Simulation summary

Compound	Space group	Case	Theory	Remark	Result
CaBi2O6	P-31m	at T = 300 K	DFT-r2SCAN	-	lattice thermal conductivity 6.7 W m-1 K-1; lattice thermal conductivity κ_pure of isotopically pure material 6.8 W m-1 K-1; lattice thermal conductivity at a grain size of 100 nm 4.5 W m-1 K-1; thermal diffusivity due to phonons 3.0 mm²/s; volumetric heat capacity at constant volume 2.23 MJ/(m³ K); heat-capacity-weighted anharmonic linewidth-to-frequency ratio in percent 1.5
ZrSnS2Te2	P-3m1	neutral H interstitial, 24-atom cell	r2SCAN+D3(BJ)	-	largest displacement of a host atom 0.318 Å
Zr4Sb2AsP	P-3m1	(11-20) surface plane, 7.7 Å thick layer	vdW-DF-C09	-	theoretical E_gap 0.00 eV
La4Al6O15	C2/c	-	an estimate of Ce³⁺'s light (PBEsol ΔSCF and a learned potential's force constants)	-	Ce(III) luminescence Stokes shift (est.) 0.31 eV; est. emission FWHM per band (Ce³⁺ doublet, 300 K) 227 meV
HfZrNb4N2	P2_1/m	superlattice with a 2 + 2 repeat	DFT-HSE06	-	volume 15.1 A^3/atom
CdZrF6	P-31c	biaxial ε∥ = -0.5%, (0001) plane	DFT-HSE06	-	theoretical lowest direct bandgap 8.132 eV
Au2Cu3Zn3	Pmmm	-	r2SCAN+SOC	-	density of states within about 0.4 eV of the Fermi energy 0.272 states/eV per atom
NbNiSi2	P4/nmm	(100) surface plane, 5.3 Å thick layer	DFT-PBEsol	-	density of states within about 0.2 eV of the Fermi energy 0.855 states/eV per atom; largest single-site spin moment (m_max) 0.000 Bohr magnetons
MoFe2ScN	P4/mmm	-	r2SCAN+SOC	-	magnetic moment 0.00 μB/atom
Mg3CdZn2O6	P3m1	-	DFT-PBEsol	doubtful	low-frequency dielectric constant 8.7
InIr4Te8	F-43m	-	r2SCAN+rVV10	-	Re εr at 633 nm wavelength 10; imaginary part of the dielectric constant at a wavelength of 633 nm 12
Sc6NpO12	R-3	-	r2SCAN+U	-	number of 2p electrons per oxygen atom in filled states 4.8; centre of gravity of the occupied O 2p states with respect to the top of the valence band -2.01 eV
SrCaP2	P-62m	-	r2SCAN+rVV10 shifted to the HSE06 gap	-	long-wavelength refractive index 2.65; high-frequency dielectric constant ε∞ 7.00; real refractive index (589 nm) 3.14; Δn(λ → ∞) 0.492; birefringence (λ = 589 nm) 0.849; photon energy at which the direct absorption coefficient reaches 1 μm⁻¹ 1.91 eV
Fe0.25Mn0.75Pd	P4/mmm	random alloy	DFT-r2SCAN	-	average sphere-integrated spin moment magnitude per Fe atom 3.09 Bohr magnetons; average sphere-integrated spin moment magnitude per Mn atom 4.11 Bohr magnetons
CrHf3Te8	R-3m	-	r2SCAN+rVV10	-	volume 30.5 A^3/atom
Hf3TiO8	P-1	substitutional chlorine impurity at the oxygen site (ClO), 2i site at (0.43, 0.66, 0.92), under the growth conditions most favorable for the defect	r2SCAN with HSE06 band edges	further charges may be stable	formation energy ΔEf with the Fermi level at the center of the bandgap 1.39 eV